Calculated properties

Within DFT-r2SCAN, rhombohedral IrCo4Ni2 (R3m) (-1% biaxial strain parallel to (0001)) is found to have an a of 2.526 angstrom, a c-axis length of 42.95 angstrom, a mass density of 11.45 g/cm3, a mean NN distance of 2.467 angstrom, a shortest Co–neighbor distance in the first coordination shell of 2.447 angstrom and a largest Co–ligand distance in the first coordination shell of 2.630 angstrom.
rhombohedral Au2BiSb2 (R-3m) was studied in r²SCAN+rVV10, where its interband ε_2 at 3 eV equals 13 and its interband ε_2 at 5 eV equals 5.5.
orthorhombic SrSnTeSe (Pmm2) was studied in r²SCAN+rVV10, where its bulk elastic modulus equals 36 GPa.
Within DFT-PBEsol, tetragonal ScTa4Fe5 (P4/mmm) is found to have an enthalpy of formation of -0.21 eV atom⁻¹.
Interstitial O in Y4Al2O9 (P21/c) was studied in r²SCAN with HSE06 band edges, where its zero-phonon line (ZPL) for electron capture at q = 0 equals 3.33 eV and its Franck-Condon shift d_FC for capture of an electron by a center of charge 0 equals 3.68 eV.
Within r²SCAN+U, CuFe2(AsO4)2(OH)2 (P-1) is found to have an occupation n_3d per Cu atom of 9.2, a barycentre of the filled part of the Cu 3d band referenced to the valence band edge E_v of -3.04 eV, an occupation n_3d per Fe atom of 5.6, a barycentre of the filled part of the Fe 3d band referenced to the valence band edge E_v of -5.66 eV, an occupation n_1s per H atom of 0.3 and a barycentre of the filled part of the H 1s band referenced to the valence band edge E_v of -6.28 eV.
Within DFT-r2SCAN, tetragonal BaPt2In2 (P4/nmm) is found to have an ε_1 at 633 nm of -9.6 and an optical dielectric constant (imaginary part, 633 nm) of 13.
a-Si33.9Mg1.8O54.1N10.3 was studied in r²SCAN+rVV10 (remark: a learned potential made the glass; the cells have voids; this method failed its lab check; its conductivities tend to be low), where its Allen–Feldman thermal conductivity κ_AF at T = 100 K equals 0.440 W/(m K), its Allen–Feldman thermal conductivity κ_AF at T = 150 K equals 0.636 W/(m K), its Allen–Feldman thermal conductivity κ_AF at T = 200 K equals 0.776 W/(m K), its Allen–Feldman thermal conductivity κ_AF at T = 250 K equals 0.879 W/(m K), its Allen–Feldman thermal conductivity κ_AF at T = 400 K equals 1.07 W/(m K) and its Allen–Feldman thermal conductivity κ_AF at T = 500 K equals 1.13 W/(m K).
Within B3LYP, orthorhombic Mg3(BO3)2 (Pnnm) is found to have an a of 4.520 angstrom, a lattice parameter b of 5.439 angstrom and a c-axis length of 8.455 angstrom. Experiment gives Mg3(BO3)2 (Pnnm) a = 4.497, b = 5.398, c = 8.416 Å (diffraction, on the paper's own axes).
monoclinic K2Th2PuTe6 (C2/m) was studied in r²SCAN+rVV10, where its Fermi-level DOS including spin-orbit effects equals 0.56 per eV per atom.
A Pb-for-Hf substitution (Pb_Hf) in a-La2Hf2O7 (average over sites) was studied in DFT-HSE06 (remark: this method missed its lab check; a learned potential made the glass), where its vertical trap level above the valence band edge for q = -2 → -1 equals 0.69 eV and its vertical transition level (-2 → -1), depth below the conduction band minimum equals 4.64 eV.
Ti0.7Ta0.3O2.15/4H-SiC was studied in r²SCAN with hybrid band edges (remark: a learned potential made the glass), where its VBM of 4H-SiC relative to Ti0.7Ta0.3O2.15 equals 2.008 eV.
AlB2-type YSi2(11-20) covered by In(110), fit 3 was studied in r²SCAN+rVV10, where its work of separation equals 1.08 J/m2, its smallest cross-interface atomic separation equals 2.79 angstrom and its junction contact potential equals 0.398 eV.
Within GW (G0W0@r²SCAN), orthorhombic RuSbAs (Pmn21) is found to have a calculated energy band gap of 0.64 eV.
rhombohedral LuCr2AlO6 (R3) (at the lattice parameters of ScCr2AlO6) was studied in MACE-MPA-0+D3(BJ) (machine-learned potential), where its Voigt–Reuss–Hill shear modulus equals 91.67 GPa, its Hill-averaged Young's modulus equals 244.5 GPa, its elastic stiffness coefficient c11 equals 370.7 GPa, its elastic stiffness coefficient c12 equals 210.6 GPa, its elastic stiffness coefficient c13 equals 180.0 GPa and its elastic stiffness coefficient c33 equals 330.2 GPa.
Within DFT-r2SCAN, monoclinic TiNb2C3 (C2/m) is found to have an interband ε_2 at 3 eV of 12 and an interband ε_2 at 5 eV of 11.
Within DFT-r2SCAN, orthorhombic BaNi2In3 (Cmcm) is found to have an unscreened Drude plasma energy of 2.98 eV, a lowest plasmon frequency of 11.30 eV, an α_s (opaque sample) of 45 %, a luminous transmittance of a 10 nm thick film of 29 %, a width of the photon-energy range with hyperbolic dispersion of 0.00 eV and an average imaginary part of the interband relative permittivity (800–2500 nm) of 31.
Within DFT-r2SCAN, cubic BaB6 (Pm-3m) is found to have an enthalpy of formation of -0.48 eV atom⁻¹. As measured, BaB6 (Pm-3m) has a formation enthalpy of -79.6 kcal/mol (298 K).
Within DFT-PBEsol, AuSn (I4/mmm) is found to have a mean density of states in a window of roughly ±0.4 eV centred on E_F of 0.455 states/eV per atom.
Within DFT-r2SCAN, Rh2In3 (P-3m1) is found to have a shear modulus G of 47.0 GPa, a Young's modulus E of 126 GPa, a Poisson coefficient of 0.34, a mass density of 9.54 g/cm3, a modulus of hydrostatic compression of 129 GPa and a universal anisotropic index of 0.28.
Within DFT-HSE06, LiSr3AuO6 (R-3c) is found to have a calculated energy band gap of 3.78 eV.
Within DFT-r2SCAN, Sr2Ni3CuSi2 (P3m1) is found to have a Drude plasma frequency of 5.2 eV, a Fermi-surface rms of the electron group velocity of 0.67 ×10⁶ m/s, a ħω_ln of 19 meV, a coupling-weighted RMS phonon energy of 23 meV, a λ⟨ω²⟩ of 140 meV² and a phonon energy ħω where cumulative λ(ω) reaches λ/2 of 20 meV.
AcCr3(BO3)4 (R32) was studied in r²SCAN+U, where its average net Bader charge per Cr atom equals 1.96 e, its average net Bader charge per Ac atom equals 2.36 e, its average net Bader charge per B atom equals 2.42 e and its average net Bader charge per O atom equals -1.49 e.
P-type transport in B1 CaSe was studied in HSE06 + SOC, where its Seebeck coefficient α for a doping density of 1e+18/cm³ at 900 K equals 629 μV/K, its Seebeck coefficient α for a doping density of 1e+19/cm³ at 900 K equals 432 μV/K, its Seebeck coefficient α for a doping density of 1e+20/cm³ at 900 K equals 240 μV/K and its Seebeck coefficient α for a doping density of 1e+21/cm³ at 900 K equals 98 μV/K.
Rb3Ac(BO3)2 (P-3m1) was studied in DFT-r2SCAN, where its occupation n_2p per B atom equals 1.1, its barycentre of the filled part of the B 2p band referenced to the valence band edge E_v equals -3.90 eV, its occupation n_2p per O atom equals 4.9 and its barycentre of the filled part of the O 2p band referenced to the valence band edge E_v equals -2.30 eV.
Within DFT-HSE06, orthorhombic SrAg2SnSe4 (I222) is found to have a calculated minimum direct band gap of 1.02 eV, a calculated E_g^SOC of 0.61 eV and a calculated lowest direct bandgap including spin-orbit interaction of 1.02 eV.
tetragonal RbNa2TaSe4 (I-42m) was studied in evGW0@r²SCAN, where its calculated energy band gap equals 4.04 eV.
Within r²SCAN+rVV10, monoclinic Pu2Br8F (C2/m) is found to have a net magnetization of 0.64 μB per atom.
rhombohedral Fe4CoGa2 (R-3m) was studied in DFT-r2SCAN, where its net magnetization equals 1.63 μB per atom.
LaLuY2O6 (Pm) was studied in DFT-PBEsol, where its average high-frequency dielectric constant equals 4.651 and its directionally averaged long-wavelength refractive index equals 2.157.
hexagonal Sc3Hf3MnSb2 (P-62m) was studied in DFT-r2SCAN, where its Fermi-level DOS including spin-orbit effects equals 0.85 per eV per atom.
Within HSE06 + SOC, n-type carriers in orthorhombic CaMg3O4 (Pmmm) is found to have a Seebeck coefficient α for a doping density of 1e+18/cm³ at 600 K of -449 μV/K, a Seebeck coefficient α for a doping density of 1e+19/cm³ at 600 K of -256 μV/K and a Seebeck coefficient α for a doping density of 1e+20/cm³ at 600 K of -95 μV/K.